Calculated properties

According to r2SCAN, ZrNF [P21/c] (temperature: 600, carriers: holes, doping: 19) has an AMSET hole mobility along the second-best axis at 600 K of 9 cm2/V·s, a fraction of hole scattering due to polar phonons in the pure crystal at 600 K of 94 %, a 1/τ_POP (holes, pure crystal, 600 K) of 260.0 per ps, a hole drift mobility μ computed using AMSET at a carrier density of 10¹⁹ cm⁻³ and 600 K of 5 cm2/V·s, a p-type conductivity at p = 10¹⁹ cm⁻³ and 600 K (AMSET) of 8 S/cm and an AMSET best-axis power factor S²σ at optimal hole doping at 600 K of 22.2 μW/(cm K²). According to r²SCAN+rVV10, without spin-orbit coupling, averaged at 300 K, over all directions, RbKNa2Bi2Si2O7(CO3)2 [P-1] has an avg. mh* of 2.46 m_0. At the r2SCAN level, Ga3AlN4 [Cm] shows a square root of the 1D mean-square displacement of N at 0 K of 4.8 pm, a square root of the 1D mean-square displacement of N at 300 K of 6.1 pm, a square root of the 1D mean-square displacement of Al at 0 K of 4.2 pm, a square root of the 1D mean-square displacement of Al at 300 K of 5.7 pm, a square root of the 1D mean-square displacement of Ga at 0 K of 3.5 pm and a square root of the 1D mean-square displacement of Ga at 300 K of 5.7 pm. According to r2SCAN, LaAuIn2 [I4/mmm] has a ρλ along the worst axis of 24.0 ×10⁻¹⁶ Ω m². According to HSE06, Tl2ThI4Br2 [C2/m] has a calculated minimum vertical gap between the valence and conduction bands of 3.80 eV, a calculated band gap with SOC of 3.20 eV and a calculated direct gap Eg,dir with spin-orbit coupling included of 3.35 eV. According to r2SCAN, Ti3V2Ge3 [P63/mcm] has a ΔEf of -0.68 eV atom⁻¹. According to vdW-DF2, Sc3InAl2N6 [P-3m1] has a V/N of 11.2 A^3/atom. At the r2SCAN level, RbTlGeO3 [P-1] shows a V/N of 20.5 A^3/atom. When KSb (P21/c) is measured, a = 7.156, b = 6.917, c = 13.355 Å (diffraction, on the paper's own axes). According to r²SCANh, KSb [P21/c] has an a of 7.233 Å, a cell parameter along the b axis of 6.964 Å, a c lattice constant of 13.472 Å and a β of 115.17 degrees. At the r2SCAN level, K3PaV2O8 [C2/m] shows an average Bader volume of K of 19.6 Å3, an average Bader volume of Pa of 15.8 Å3, an average Bader volume of V of 8.7 Å3 and an average Bader volume of O of 17.5 Å3. At the LDA level, CdI2-type NiO2 (remark: doubtful: it includes the strain energy of another functional's geometry) shows a ΔEf of -0.98 eV atom⁻¹. According to r²SCAN with HSE06 band edges, Ti on Nb's site in Mg3Nb2O8 [Cmce] has a ZPL (e⁻ capture at q = 0) of 4.35 eV, a Franck–Condon shift for electron capture at charge 0 of 1.08 eV, a mean phonon energy Eph for capture of an electron by the 0 charge state of 69 meV, a lower-bound Huang-Rhys factor for capture of an electron by the defect with charge 0 of 15.6, a classical electron capture barrier ΔEb (initial charge 0) of 2.48 eV and a peak photon energy emitted if electron capture by the 0 charge state is radiative of 3.27 eV. According to rVV10, C2H6IN [Pbca] has a calculated direct gap Eg,dir of 1.737 eV. At the r2SCAN level, ScPO4 [P6422] shows a splitting of the top two valence bands of 0.00 eV. At the dielectric-dependent PBE0 level, an a-Mg0.6P0.4O1.6 gate dielectric on WS2 monolayer (remark: a learned potential made the glass; this method failed its lab check) shows a calculated band-gap energy of the gate insulator of 8.401 eV. At the r2SCAN level, MgBeSn2P4 [I-4] shows an elastic stiffness constant C11 of 103 GPa, an elastic stiffness constant C12 of 52.4 GPa, an elastic stiffness constant C13 of 52.5 GPa, an elastic stiffness constant C33 of 113 GPa, an elastic stiffness constant C44 of 50.8 GPa and an elastic stiffness constant C66 of 50.9 GPa. At the PBEsol level, SrMg4Ag2 (001) [P42/mnm] (11.4 Å film) (remark: doubtful) shows a D(E) averaged from about 0.2 eV below to about 0.2 eV above EF of 0.484 states/eV per atom. According to r²SCAN with HSE06 band edges, antisite Zn on the Mg sublattice in MgZn7Se8 [F-43m] (in the growth that favours it most) (remark: Its formation energy is below zero at every Fermi level, so either the crystal takes up this defect in bulk, or a competing phase that would limit it isn't listed) has a defect formation energy E^f for a mid-gap Fermi level of -0.12 eV. At the r2SCAN level, AgPdRhO4 [Imma] shows a silver 4d occupation number per atom of 9.8, a centre of gravity of the occupied Ag 4d states with respect to the top of the valence band of -2.48 eV, a palladium 4d occupation number per atom of 8.0, a centre of gravity of the occupied Pd 4d states with respect to the top of the valence band of -4.23 eV, a rhodium 4d occupation number per atom of 7.2 and a centre of gravity of the occupied Rh 4d states with respect to the top of the valence band of -2.44 eV. At the r2SCAN level, Sr2Au3InGa4 [P-4m2] shows a real part ε1 of the complex permittivity for 633 nm light of -4.0 and an optical dielectric constant (imaginary part, 633 nm) of 21. According to r2SCAN, CaMg2In5 [I4/mmm] has a bare plasma frequency ωpl of 6.92 eV, a root-mean-square Fermi velocity of 11.0 ×10⁵ m/s, a ρλ of 11.8 ×10⁻¹⁶ Ω m², a minimum plasma frequency of 6.02 eV, a maximum plasma frequency of 7.32 eV and a product of resistivity and electron mean free path along the most favourable axis of 10.8 ×10⁻¹⁶ Ω m². At the r2SCAN level, KTlRe2O8 [P21] shows a ρ_calc of 5.56 g/cm3, a decomposition energy (negative if stable) of 24 meV atom⁻¹ and an atomization energy per atom of 5.23 eV atom⁻¹. At the r²SCAN+rVV10 level, C4H10Co2Cs2O12P4 [P21/c] shows a cesium 5p occupation number per atom of 6.0, a centre of gravity of the occupied Cs 5p states with respect to the top of the valence band of -7.66 eV, a cobalt 3d occupation number per atom of 7.2, a centre of gravity of the occupied Co 3d states with respect to the top of the valence band of -1.94 eV, a hydrogen 1s occupation number per atom of 0.6 and a centre of gravity of the occupied H 1s states with respect to the top of the valence band of -6.18 eV. According to HSE06 + spin-orbit coupling, holes in CaAl2Si2-type BaCd2As2 [P-3m1] has a maximum PF/τ at 300 K of 6.2 ×10¹⁰ W/(m K² s), a maximum PF/τ at 600 K of 23 ×10¹⁰ W/(m K² s) and a maximum PF/τ at 900 K of 45 ×10¹⁰ W/(m K² s).